Measured properties

composition	unit cell volume (measured) [Å³]
Sc (P63/mmc, 2 atoms per cell)	50
LaFe4As12 (Im-3, Z = 2)	577
Mg3Sb2 (P-3m1, 5 atoms per cell, powder X-ray diffraction)	129
Sm2Te4O11 (C2/c, 68 atoms per cell, 298 K, diffraction)	1010
Li2LaTa2O7 (Ruddlesden-Popper n=2, I4/mmm, 24 atoms per cell)	294
Dy2MoO6 (C2/c, Z = 8, diffraction)	927
Ho2Ge2O7 (P41212, Z = 4)	574
H10C6N4O (P-1, 42 atoms per cell, 123 K, diffraction)	434
AmCl3 (hexagonal, P63/m, Z = 2)	200
ThMn12 (I4/mmm, 26 atoms per cell, diffraction)	378
Ba2YCu3O6 (P4/mmm, 12 atoms per cell, diffraction)	177
DyMn2 (C15, Fd-3m, Z = 8, X-ray diffraction)	437
Al4C3 (R3m, hexagonal axes, Z = 3, diffraction)	239
Y2Fe14B (P42/mnm, Z = 4)	921
CoO (Fm-3m, Z = 4, 298 K)	77
EuCdAu (Pnma, Z = 4, diffraction)	299
EuMg2 (P63/mmc, Z = 4, diffraction)	365
CeOs4P12 (skutterudite, Im-3, 34 atoms per cell)	527
PdSbSe (P213, Z = 4)	253
Sm3S4 (I-43d, Z = 4, diffraction)	627
Fe2TiO4 (spinel, Fd-3m, Z = 8)	614
Be3Fe4Si3SO12 (P-43n, 46 atoms per cell, 293 K, diffraction)	558
Er2Ni21B6 (Fm-3m, Z = 4, 298 K)	1200
Rb6Ta4S25 (C2/c, 140 atoms per cell, 200 K, diffraction)	3740
AlP (F-43m, 8 atoms per cell, 300 K)	162
PrFeSb3 (Pbcm, Z = 8, 298 K, diffraction)	957
Tl3CrF6 (cubic high-temperature form, Fm-3m, Z = 4)	724
FeH12C2N2Cl4 (Pccn, 84 atoms per cell, 150 K, diffraction)	980
TiIr3 (Pm-3m, Z = 1, diffraction)	57
AcOCl (PbFCl type, P4/nmm, Z = 2, X-ray diffraction)	127
AuAl2 (fluorite, Fm-3m, 12 atoms per cell, 298 K)	216
NaAlSi (P4/nmm, Z = 2, polycrystal)	125